Calculated properties

Föppl-structure lithium peroxide, (11-20) biaxial strain, ε = +3%
functional: PBEsol
cell length a: 3.186 Å
lattice parameter c: 7.785 Å
crystal density: 2.276 g/cm³
mean NN distance: 1.793 Å
shortest bond length from Li to its first coordination sphere: 1.969 Å
longest Li–neighbour distance in the first coordination sphere: 2.241 Å
lab value: unstrained LiO (hexagonal, P63/mmc): density 2.31 g/cm³ (298 K); unstrained LiO (P63/mmc): a = 3.164, c = 7.724 Å (diffraction)

Pr3Ga5O12 in Pmc21
functional: HSE06
remark: 4f levels left out
calculated bandgap: 3.86 eV

L12 LuAl3
functional: r2SCAN+rVV10
E_form: -0.46 eV per atom

RhAg3Sn4 in P2/m
functional: PET-OMAD-S (machine-learned potential)
G_VRH: 20.19 GPa
E_VRH: 55.83 GPa
Poisson's ratio from the Hill-averaged bulk and shear moduli: 0.383
polycrystalline longitudinal elastic wave velocity vl: 3.488 km/s
speed of sound (shear waves, polycrystal): 1.520 km/s
elastic Debye temperature θD: 184.0 K

MoSSe in P-6m2
functional: LDA
lowest optical phonon frequency at Γ (imaginary shown as negative): 32.26 1/cm

RbLiSi2O5 in Pca21
functional: DD-r2SCANH with spin-orbit coupling
smallest vertical gap relative to the band gap Eg, both from DD-r2SCANH: 0.00 eV

CaIrSi3 in I4mm
functional: PBE
mean density of states in a window of roughly ±0.2 eV centred on EF: 0.383 states/eV per atom

PbSnSSe in Pmm2, +2.4% shear deformation between [100] and [010]
functional: PBE
calculated bandgap: 0.00 eV

LiZn3 in P63/mmc
functional: PBEsol
remark: doubtful: the cell and its end members may not have kept one structure
ΔH_mix from the P63/mmc end members Li and Zn: -154.2 meV/atom

Sm4Mn3Sb2O6 in I4/mmm
functional: r2SCAN
volume per atom: 17.1 Å3/atom

NbOCl3 (niobium oxytrichloride) in Pna21
functional: at 0 K, r2SCAN
largest component of the clamped Pockels tensor: 36.54 pm/V
highest clamped EO figure of merit n³r: 279.4 pm/V
maximum clamped electro-optic figure of merit n³r/ε (ε along the field): 24.84 pm/V

rock-salt zirconium carbide
functional: r2SCAN, quasi-harmonic to first order
r²SCAN orientation-averaged coefficient of linear thermal expansion at room temperature: 5.8 ppm/K
r²SCAN mean coefficient of linear thermal expansion (CLTE) between 300 and 1000 K: 6.9 ppm/K
Grüneisen γ (300 K, r²SCAN): 1.65
lab value: linear thermal expansion coefficient 6.7 10⁻⁶/K (fcc)